Computed values

According to r2SCAN meta-GGA, U2Pd2Sn (P4/mbm) has a per-atom electron population of the occupied U(6d) states of 2.5, a band center ε_6d − E_F of occupied U states of -2.70 eV, a per-atom electron population of the occupied U(5f) states of 3.0, a band center ε_5f − E_F of occupied U states of -0.53 eV, a per-atom electron population of the occupied Pd(4d) states of 9.1 and a band center ε_4d − E_F of occupied Pd states of -3.81 eV.

According to r²SCAN+U, the (001) facet of orthorhombic VSmO3 (outermost layer 2 O, subsurface O) has a surface energy γ of 1.57 J/m2.

At the r2SCAN meta-GGA level, the (131) facet of Pd13B2 (P-1, no. 2) (outermost layer Pd13B2, subsurface Pd13B2) shows a surface energy γ of 1.65 J/m2.

At the r2SCAN meta-GGA level, the (100) facet of defect chalcopyrite zinc aluminum selenide shows a surface energy γ of 0.56 J/m2.

According to r²SCAN shifted to the HSE06 gap, Cr3MnNa3S8 (R-3m, no. 166) has a RI at 589 nm (polarization ⊥ c) of 3.31 and a c-axis refractive index at 589 nm of 2.70.

According to r²SCAN+rVV10, In2TeSe (P-6m2, no. 187) (absolute temperature 600 K) has a phonon thermal conductivity along the a axis of 3.3 W/m·K, a lattice contribution to the b-axis thermal conductivity of 3.3 W/m·K and a lattice thermal conductivity along the c axis of 0.35 W/m·K.

At the PET-OMat-S (machine-learned potential) level, Mo5Al (Cmmm, no. 65) shows a mean atomic volume of 15.6 Å³/atom.

According to evGW0@r²SCAN, SrLiNaSiO4 (I-4, no. 82) (biaxial ε_∥ = -1%, (001) plane) has a theoretical lowest direct bandgap of 7.999 eV.

According to r2SCAN meta-GGA, TiNaKF6 (P312, no. 149) has a ΔH_f of -3.48 eV atom⁻¹.

At the HSE06 hybrid DFT level, NbTl2RbSe4 (I-42m, no. 121) shows a lowest optical phonon frequency at Γ (imaginary shown as negative) of 27.40 cm-1.

According to HSE06 hybrid DFT, CuTa2F12 (P-1) has an ε_∞ of 2.27, a RI of 1.51, a linear birefringence of 0.022, a normal-incidence reflectance below the band gap of 0.041 and an electronic polarizability volume of 13.9 Å³ per formula unit.

At the r²SCAN+rVV10 level, GdI2Cl (C2/m, no. 12) shows an antiferromagnetic transition temperature of 1.8 K, a mean-field estimate of the ordering temperature of 5.6 K, a paramagnetic Curie temperature θ_p of -5.9 K, a magnon bandwidth W of 0.40 meV and a largest spin-wave velocity of 0.19 km/s.

According to sX-LDA, BaNaAs (P6_3/mmc, no. 194) (remark: doubtful: the gap is so narrow that the bands may be crossed or inverted) has a theoretical bandgap energy of 0.06 eV.

According to r2SCAN meta-GGA, a neutral missing Ru atom (v_Ru) in AlRu4Sc2Mg (P4/mmm, no. 123) (supercell size: 32 atoms) has a DOS within ~0.4 eV of E_F of 0.925 states/eV per atom.

According to HSE06 hybrid DFT, InMgAsSe (P3m1, no. 156) has a ΔH_f of -0.82 eV atom⁻¹.

According to r2SCAN meta-GGA, CuAcS2 (P2_1/c, no. 14) has a ΔH_f of -1.69 eV atom⁻¹.

According to r2SCAN meta-GGA, CrFeO3 (R-3, no. 148) has a ΔH_f of -2.05 eV atom⁻¹.

In experiments on Pa (I4/mmm), the Debye temperature is 185 K (compiled low-temperature limit). At the r2SCAN meta-GGA level, α-protactinium (remark: metallic, and in good metals electrons carry most of the heat) shows a bulk/shear modulus ratio of 2.15, a speed of sound (longitudinal) of 3.22 km/s, a shear wave velocity of 1.72 km/s, an average sound velocity of 1.93 km/s, a T_Debye of 197 K and a κ_L,min of 0.44 W/m·K.

According to MACE-MPA-0+D3(BJ) (machine-learned potential), a Ta substitutional on Hf (Ta_Hf) (site 3 of 4) in Hf4SSe3Te4 (Pm, no. 6) (substitution level 1/8) has a substitution energy of 1.78 eV.

According to r2SCAN meta-GGA, FeCr2Te4 (C2/m) has a C44 of 41.8 GPa, a C55 of 31.8 GPa, a C66 of 21.0 GPa, a C15 of -14.3 GPa, a C25 of 4.2 GPa and a C35 of 0.4 GPa.

According to r²SCAN+U, RbMoO5PCl (P4/nmm, no. 129) (remark: without LO-TO splitting) has an ω_max(Γ) of 1139 cm-1.

At the r2SCAN meta-GGA level, Ga2Rb2Sb2O7 (P-3m1, no. 164) shows a convex hull distance ΔE_hull of 0.0 meV/atom, a cohesive energy E_c of 4.32 eV atom⁻¹, a density of 4.46 g/cm3 and an energy of formation including the spin-orbit interaction of -1.846 eV atom⁻¹.

According to r2SCAN meta-GGA, Ir3Ru2Fe (P2_1/m, no. 11) has a density of states at the Fermi energy including spin-orbit interaction of 0.95 per eV per atom and a cohesive energy including spin-orbit coupling of 6.03 eV atom⁻¹.

In experiments on UB2 (P6/mmm), the volume is 11.28 Å³/atom (diffraction). According to MS2, UB2 (P6/mmm) has a mean atomic volume of 10.7 Å³/atom.